First-principles data

Calculations on cubic Laves phase YPt$_2$ with PBEsol yield a theoretical density of 14.53 g/cc, a mean nearest-neighbour distance of 2.840 Å, a lattice parameter a of 7.594 Å and a ⟨d$_{NN}$⟩ (Pt site, 6-fold coordination) of 2.685 Å. Experimentally, it has a = 7.594 Å (MgCu2 type (C15)).
Calculations on L12 NbRu3 in Pm-3m (-2.4% biaxial strain in the (001) plane) with r2SCAN yield a lowest ω$_{opt}$(Γ) (< 0 if imaginary) of 139.1 1/cm.
With PBEsol, we obtain for YTiGa in P4/nmm a ΔE$_f$ of -0.44 eV atom⁻¹.
Calculations on Ba5Au4Te3 in P-3m1 with r2SCAN+rVV10 yield a lowest plasma energy E$_p$ over electric-field directions of 0.06 eV and a flat-surface absorptance averaged over the solar spectrum of 69 %.
With HSE06, we obtain for SiPCl in #31 a computed minimum direct energy gap of 3.25 eV.
Calculations on Ti$_5$Be$_2$B$_4$ in #71 with r2SCAN yield a computed E$_g$ of 0.00 eV.
Calculations on diamond cubic Si in #227 with HSE06 yield a computed E$_g$ of 1.24 eV. Experimentally, it has a band gap of 1.1 eV (crystalline).
Calculations on YB$_3$O$_6$ in #72 ((100) in-plane biaxial strain of +2.4%) with PBEsol yield a computed E$_g$ of 4.93 eV.
With SevenNet-l3i5 (machine-learned potential), we obtain for GaAl$_4$P$_2$Sb$_3$ in #160 a ΔE$_f$ of -0.29 eV atom⁻¹.
With r2SCAN, we obtain for K$_2$MgF$_4$ in #227 a theoretical density of 2.47 g/cc and a cohesive energy E$_c$ of 4.23 eV atom⁻¹. In the lab, K2MgF4 (I4/mmm) shows a density of 2.88 g/cm³ (pycnometry).
With GLLB-SC, we obtain for rock-salt SrO in #225 (at 9 gigapascals) a computed E$_g$ (direct) of 6.730 eV. Experimentally, SrO (NaCl structure, Fm-3m) at ambient pressure has a smallest direct gap of 5.79 eV (2 K, at X).
With PW91, we obtain for the (001) Na surface in #223 (t$_{film}$ = 7.5 Å) an electronic DOS in a window of about ±0.2 eV centered on the Fermi energy of 0.430 states/eV per atom.
With PBE, we obtain for WTaAl2 in P4/mmm (remark: without LO-TO splitting) a highest phonon wavenumber at q = 0 (without LO–TO splitting) of 318 1/cm.
Calculations on P$_2$Cl$_4$ in #2 with r2SCAN+D4 yield a cell volume per atom of 27.9 Å3/atom.
Calculations on TiMnSnSb in #156 with r2SCAN+rVV10 yield a ΔE$_f$ of -0.25 eV atom⁻¹.
Calculations on Li$_3$VO$_4$ in #13 with PBE yield a ΔE$_f$ of -2.28 eV atom⁻¹.
With r2SCAN+rVV10, we obtain for Ge4Si in I41/a an electron DOS mass of 1.26 m_e, a minimum directional electron effective mass of 0.21 m_e, an electron effective mass in the heaviest direction of 0.22 m_e, an energy separation to the next conduction band at the CBM of 0.80 eV, a valence-band DOS effective mass of 0.84 m_e and a m$_h$* along the lightest direction of 0.24 m_e.
Calculations on CsBaFe4As4 in Cmmm with r2SCAN yield a theoretical density of 5.84 g/cc, a decomposition energy ΔE$_d$ (compound minus competing phases) of 21 meV atom⁻¹, a cohesive energy E$_c$ of 3.79 eV atom⁻¹ and a density of states at the Fermi level of 0.36 per eV per atom.
With PBEsol, we obtain for Zr$_7$Zn in #42 a phonon-limited resistivity along the most conductive direction at 300 K of 132.61 micro-ohm cm, an electrical resistivity anisotropy ratio (max/min) of 1.23, a phonon contribution to the electrical resistivity at 77 K (Ziman formula) of 28.37 micro-ohm cm, a phonon-limited (1/ρ)(dρ/dT) at T = 300 K of 0.35 % per K, a Drude transport lifetime τ$_{tr}$ at T = 300 K of 4.2 fs and an unscreened plasma energy ħω_p calculated with the PBEsol functional of 2.80 eV.
With PBEsol, we obtain for B2 TiAl in #221 an electronic DOS in a window of about ±0.2 eV centered on the Fermi energy of 1.159 states/eV per atom, an avg. Fermi velocity v$_F$ of 2.723 10⁵ m/s, a direction-averaged Drude plasma frequency of 4.322 eV and a direction-averaged ρλ of 8.302 10⁻¹⁶ Ω m².
Calculations on NaB6 in Pm-3m with PBEsol yield an Allen–Dynes logarithmic average frequency of 68.5 meV and a twice the first moment of the Eliashberg function α²F(ω) of 1607 meV².
With HSE06, we obtain for Mg$_2$WRe$_2$O$_{12}$ in #15 a computed E$_g$ of 4.55 eV.
With r2SCAN, we obtain for K2Sr(O2)2 in Ibam a ΔE$_f$ of -1.58 eV atom⁻¹.
With LDA, we obtain for B$_2$NP in #115 a hole eff. mass (directional harmonic avg.) of 0.245 m_e, a shear modulus (VRH average) of 222.7 GPa, a Young's modulus (Voigt–Reuss–Hill average) of 511.1 GPa, an elastic stiffness constant C$_{11}$ of 537.1 GPa and an elastic stiffness constant C$_{12}$ of 43.02 GPa.
With r2SCAN, we obtain for CuAl$_5$ in #10 (remark: without LO-TO splitting) a highest phonon wavenumber at q = 0 (without LO–TO splitting) of 360 1/cm.
Calculations on AlBN$_2$ in #160 ((0001) in-plane biaxial strain of +1.5%) with PBEsol yield a transverse sound velocity v$_t$ of the polycrystalline aggregate of 6.348 km s⁻¹ and a Debye temperature from elastic wave velocities of 1034 K.
With HSE06, we obtain for Hg2Zn2(SO4)3 in C2 a computed E$_g$ of 4.54 eV.
Calculations on CsKH$_2$ in #123 with LDA yield an average electron effective mass of 0.49 m_e.
Calculations on an atomically thin sheet of ScSbSeTe$_2$ in #160 (3 layers thick) with vdW-DF-C09 yield a cleavage energy E$_{cl}$ of 0.76 J/m^2.
With r2SCAN, we obtain for EuIr2P2 in P4/nmm a theoretical density of 12.04 g/cc, a decomposition energy ΔE$_d$ (compound minus competing phases) of 86 meV atom⁻¹, a cohesive energy E$_c$ of 5.64 eV atom⁻¹ and a density of states at the Fermi level of 0.45 per eV per atom.
Calculations on pyrite-type FeSe$_2$ with PET-OMAD-S (machine-learned potential) yield a compression modulus of 137 GPa. Experiment gives FeSe2 (marcasite-type orthorhombic, Pnnm) a bulk modulus of 114.1 GPa (single crystal, 300 K, single-crystal X-ray microdiffraction in diamond anvil cell).
With r2SCAN+U, we obtain for Fe$_2$V$_3$O$_8$ in #8 a magnetic moment per atom of 0.00 μB per atom.